| crystal | symmetry | system | functional | atomic volume [Å³/atom] | experiment |
|---|---|---|---|---|---|
| La₂PtGa | P2₁/m | - | DFT (PBEsol) | 26 | - |
| Y₆Pd₅Cu | Cmmm | - | DFT (r2SCAN) | 21 | - |
| GdCd₅ | Cmmm | - | DFT (r2SCAN) | 23 | - |
| 1T-zirconium(IV) telluride | - | uniaxial strain ε = +1.5% along [1-100] | DFT (LDA) | 28 | - |
| trilithium arsenide | P6₃/mmc | - | r2SCAN+rVV10 | 16 | volume = 16.27 Å³/atom (diffraction) |
| Bi₅Ir₂O₁₂ | C2/m | - | DFT (r2SCAN) | 14 | - |
| ordered Mg₀.₈₇₅Zn₀.₁₂₅O | Pmmm | - | PET-MAD-S 1.6 (machine-learned potential) | 9 | - |
| SrPtO₃ | Imma | - | MACE-MPA-0 (machine-learned potential) | 13 | - |
| TiWMn | I4mm | - | SCAN+rVV10 | 14 | - |
| La5PS4 | I4/mmm | - | r2SCAN+rVV10 | 26 | - |
| HfTiMo2O10 | P-1 | - | hybrid DFT (HSE06) | 16 | - |
| VMnAs | Amm2 | - | DFT (r2SCAN) | 14 | VMnAs (P4/nmm): volume = 14.97 Å³/atom (diffraction) |